## Ga4BP4Sb [R3m], under 3 GPa pressure
AM05 results
density of states within about 0.2 eV of the Fermi energy: 0.118 states/eV per atom

## ZrHfO4 [P21/c], temp. 300 K
DFT (r2SCAN) results
lattice thermal conductivity along the a axis: 14 W/(m K)
κ_ph ∥ b: 13 W/(m K)
lattice thermal conductivity along [001]: 15 W/(m K)

## pectolite (NaCa2Si3O9H), point defect Al_Si, 2i site at (0.15, 0.55, 0.78)
r2SCAN with HSE06 band edges results
(0/−1) charge transition level above the VBM: 1.09 eV
(0/−1) charge transition level below the CBM: 5.67 eV

## SnCdAs2 [I-42d], temperature: 300, grain: 50
Boltzmann equation in PET-MAD, on a structure that the potential relaxed and DFT didn't results
average lattice thermal conductivity at room temperature for a grain size of 50 nm (BTE, machine-learning potential): 2.67 W/(m K)

## ZrLi2F6 [P21/c]
DFT (r2SCAN) results
11 component of the elastic stiffness tensor in Voigt notation: 139 GPa
12 component of the elastic stiffness tensor in Voigt notation: 53.2 GPa
13 component of the elastic stiffness tensor in Voigt notation: 46.5 GPa
22 component of the elastic stiffness tensor in Voigt notation: 98.9 GPa
23 component of the elastic stiffness tensor in Voigt notation: 29.4 GPa
33 component of the elastic stiffness tensor in Voigt notation: 115 GPa

## Rh2Si in contact with Si(001), with Ge segregation
DFT (r2SCAN) results
interface energy E_int: 0.47 J/m2

## InNiNb [F-43m], temp. 600 K
DFT (r2SCAN) results
third-order anharmonic force in classically sampled thermal configurations as a percent of the harmonic force: 19
percentage share of four-phonon interactions in the scattering of heat-conducting phonons: 7
percentage of lattice thermal conductivity from wave-like tunnelling: 2

## BaMgSe2O8 [R-3], holes
r2SCAN + SOC results
remark: The holes are so heavy that they may hop rather than move in bands, which the calculation assumes
thermopower S with 1e+18 carriers/cm³ at 600 K: 845 μV K⁻¹
thermopower S with 1e+19 carriers/cm³ at 600 K: 647 μV K⁻¹
thermopower S with 1e+20 carriers/cm³ at 600 K: 449 μV K⁻¹
thermopower S with 1e+21 carriers/cm³ at 600 K: 255 μV K⁻¹

## CoAg2Ba2O2Se2 [I4/mmm]
GW (G0W0 from r2SCAN) results
calculated E_g (direct): 1.78 eV
calculated energy gap including spin-orbit interaction: 1.77 eV
Z_VBM: 0.65
quasi-particle pole strength at the conduction band bottom: 0.77
experiment: band gap 1.49 eV (optical)

## RhInGa3 [P1]
DFT (r2SCAN) results
average Bader charge of Rh: -0.95 e
average Bader charge of In: 0.32 e
average Bader charge of Ga: 0.21 e

## KNa2NiO2 [I4/mmm], neutral Na vacancy, 30-atom cell
DFT (PBEsol) results
density of states within about 0.4 eV of the Fermi energy: 0.458 states/eV per atom
spin polarization P close to the Fermi level: -99.02 %
total spin moment m_s of the cell: 6 μ_B
max. atomic spin moment m_s: 0.837 μ_B

## BiN3S4Cl4 [P-1]
r2SCAN+rVV10 results
calculated band gap: 2.35 eV

## InFeO3 [R-3]
hybrid DFT (HSE06) results
calculated band gap: 3.48 eV

## Pb2Sn5Si3 [Imm2], ε_biax = +0.5% in the (001) plane
DFT (PBEsol) results
volume per atom: 30.9 Å³ per atom

## PuCe3Sr4N8 [R-3m]
DFT (r2SCAN) results
average Bader charge of Sr: 1.43 e
average Bader charge of Ce: 1.98 e
average Bader charge of Pu: 2.03 e
average Bader charge of N: -1.71 e

## TiTa2Nb2B6 [Cmmm]
DFT (r2SCAN) results
44 component of the elastic stiffness tensor in Voigt notation: 243 GPa
55 component of the elastic stiffness tensor in Voigt notation: 263 GPa
66 component of the elastic stiffness tensor in Voigt notation: 222 GPa

## AlNiCoHf [F-43m]
DFT (r2SCAN) results
density of states at the Fermi level: 0.20 per eV per atom

## SnCs [P-43n]
DFT (r2SCAN) results
E_hull: 0.0 meV atom⁻¹
cohesive energy E_c: 2.39 eV per atom
ρ: 4.22 g cm⁻³
DFT+SOC formation energy: -0.420 eV per atom

## chalcopyrite GaCuS2 [I-42d]
DFT (r2SCAN) results
κ_lat along the a axis at room temperature from the phonon Boltzmann equation in r2SCAN: 10.66 W/(m K)
κ_lat,b (300 K, BTE, r2SCAN): 10.66 W/(m K)
κ_L along c at room temperature (r2SCAN-BTE): 12.01 W/(m K)
phonon MFP at 50% of cumulative κ_L at room temperature from the Boltzmann transport equation with r2SCAN: 220.4 nm
κ_L (avg., isotopically pure, 300 K, r2SCAN-BTE): 11.18 W/(m K)
Γ_4ph/Γ_total of heat-carrying phonons (r2SCAN, 300 K): 13.1 %
experiment: thermal conductivity 9.3 W/(m K) (295 K)

## sellaite (MgF2)
a hybrid's calculation of manganese's light (HSE06 ΔSCF on r2SCAN+U's structure, scaled to measurement) results
Mn²⁺ photoluminescence (PL) energy: 2.124 eV

## ZnAg11Ca [C2/m]
DFT (r2SCAN) results
volume-normalised absorption cross-section of a small spherical particle in water over 400–700 nm: 34 μm²/μm³
volume-normalised absorption cross-section of a small spherical particle in water over 700–1350 nm: 1.6 μm²/μm³

## Al4CON2 [I-42m]
DFT (r2SCAN) results
bandgap pressure coefficient α_P: 0.4 meV/GPa
calculated derivative of the band gap with respect to ln V: -0.07 eV
calculated volume deformation potential of the minimum direct band gap: -0.26 eV
bulk modulus under hydrostatic loading: 188 GPa

## Hf4SiGe3 [Pm]
SCAN results
remark: doubtful: it includes the strain energy of another functional's geometry
ΔH_f: -0.74 eV per atom

## Ti3MgLa2Ca2O12 [P1]
DFT (r2SCAN) results
remark: signs depend on the cell's orientation
ionic contribution to the clamped EO tensor element r11: 47.9 pm/V
ionic contribution to the clamped EO tensor element r12: -21.5 pm/V
ionic contribution to the clamped EO tensor element r22: 15.6 pm/V
ionic contribution to the clamped EO tensor element r62: 10.5 pm/V
ionic contribution to the clamped EO tensor element r31: 10.0 pm/V
ionic contribution to the clamped EO tensor element r42: 4.29 pm/V

## Cu3NiLa2 [Pmm2]
HSEsol results
volume per atom: 19.8 Å³ per atom

## Hf2TiS6 [C2/m], interstitial Ti, in the growth that favours it most
r2SCAN+rVV10 with HSE06 band edges results
remark: further charges may be stable
formation energy ΔE_f with the Fermi level at the center of the bandgap: -2.22 eV

## Cu2SiS3 [Cmc21], ε_biax = -2% in the (001) plane
PBE0-1/3 results
lowest zone-centre optic mode frequency (negative when imaginary): 68.46 cm⁻¹

## Fe2LuGe2 [I4/mmm]
DFT (r2SCAN) results
B_0: 117 GPa

## 6R-TaS2 [R3m]
hybrid DFT (HSE06) results
magnitude of the largest Ta magnetic moment within atomic spheres: 0.32 μ_B

## K2SiSeS2 [C2/m]
r2SCAN+rVV10 results
m*_h,b: 1.3 m0
hole effective mass at 8° from the normal to the ab plane: 1.3 m0
effective hole mass along a direction 8° from the a axis: 3.2 m0

## Sr2CN2F2 [P-3m1], [1-100] axis strained uniaxially by +0.5%
HISS results
remark: without LO-TO splitting
highest optical phonon frequency at Γ: 2202 cm⁻¹

## Cu2La2O5 [C2/m]
DFT (r2SCAN) results
remark: without LO-TO splitting
highest optical phonon frequency at Γ: 612 cm⁻¹